DFT results

orthorhombic Ti4CaSrO8 [Amm2]
functional: r²SCAN+D3(BJ)
volume: 10.9 Å³ per atom

rhombohedral Hf3Sc5N8 [R-3m]
functional: DFT (r2SCAN)
volume: 11.4 Å³ per atom

tetragonal Na2Ca2SeTeF2 [P4mm]
functional: vdW-DF
volume: 22.5 Å³ per atom

hexagonal SnNi6Co [P-6m2]
functional: DFT (r2SCAN)
volume: 11.6 Å³ per atom

Ir3Ge7-type Mo3Sb7
functional: PBE+U
volume: 25.6 Å³ per atom

cubic CdMg3Te4 [P-43m], -1% uniaxial deformation along [111]
functional: DFT (r2SCAN)
volume: 33.9 Å³ per atom

hexagonal Al2Pt3Sr [P6/mmm]
functional: rev-vdW-DF2
volume: 18.5 Å³ per atom
lab value: volume 18.02 Å³/atom (293 K, diffraction)

K2CdO2 [I4/mmm]
functional: DFT (LDA)
volume: 19.4 Å³ per atom
lab value: K2CdO2 (Pbcn): volume 19.20 Å³/atom (diffraction)

La3Ni2Ge2 [Immm]
functional: DFT-PBEsol
volume: 22.8 Å³ per atom

LiTi2C [Cm]
functional: DFT-PBEsol
volume: 14.9 Å³ per atom

tetragonal GaIn3As4 [I4/mmm], pressure: 2 GPa
functional: PET-OMat-S (machine-learned potential)
volume: 22.1 Å³ per atom

trigonal RhSrNaF6 [P312], +1.6% biaxial strain parallel to (0001)
functional: hybrid DFT (HSE06)
volume: 15.4 Å³ per atom

tetragonal Ga3Ru2 [I4/mmm], -0.75% uniaxial deformation along [100]
functional: r²SCAN+D3(BJ)-ATM+SOC
volume: 13.6 Å³ per atom

monoclinic TaTiYO6 [P2_1/c]
functional: r²SCANh
volume: 11.7 Å³ per atom

AgCuMnSiTe4 [I-4]
functional: hybrid DFT (HSE06)
volume: 29.3 Å³ per atom

rhombohedral ZnNaHSe [R-3m]
functional: DFT (r2SCAN)
volume: 18.2 Å³ per atom

GaZr4Sn3Te4 [P-42m]
functional: DFT (r2SCAN)
volume: 23.8 Å³ per atom

CuInZrTe4 [Pm]
functional: r²SCAN+rVV10
volume: 31.4 Å³ per atom

CaMg2Bi2 [P-3m1]
functional: hybrid DFT (HSE06)
volume: 30.1 Å³ per atom
lab value: volume 29.57 Å³/atom (173 K, diffraction)

hexagonal YSrSi4N7 [P6_3mc]
functional: DFT (r2SCAN)
volume: 11.8 Å³ per atom
lab value: volume 11.57 Å³/atom (diffraction)

pyrite-type RuS2 [Pa-3]
functional: r²SCAN+D3
volume: 14.7 Å³ per atom
lab value: volume 14.72 Å³/atom (diffraction)

orthorhombic AuBa2Sb3 [Fmmm]
functional: r²SCAN+rVV10
volume: 33.8 Å³ per atom

NiFeHfO5 [Cc]
functional: r²SCAN+U
volume: 11.1 Å³ per atom

Pb4IF7 [Cmcm]
functional: DFT (r2SCAN)
volume: 19.1 Å³ per atom

hexagonal In2ZnS4 [P6_3mc]
functional: r²SCAN+rVV10
volume: 22.7 Å³ per atom
lab value: volume 22.63 Å³/atom (diffraction)

triclinic Sb2Si3S6 [P-1]
functional: r²SCAN+rVV10
volume: 25.5 Å³ per atom

SnGeAs2 [I-42d]
functional: OFR2
volume: 24.4 Å³ per atom

rhombohedral GaInF6 [R-3]
functional: DFT (r2SCAN)
volume: 13.0 Å³ per atom

orthorhombic AgLaCaTeSe2 [Cmcm]
functional: r²SCAN+rVV10
volume: 28.5 Å³ per atom

TaNbMo6 [Amm2]
functional: SOGGA
volume: 15.7 Å³ per atom

hexagonal NiLa [P6_3/mmc]
functional: DFT (r2SCAN)
volume: 23.0 Å³ per atom

tetragonal MgRb2Cl2Br2 [I4/mmm]
functional: DFT (LDA)
volume: 28.9 Å³ per atom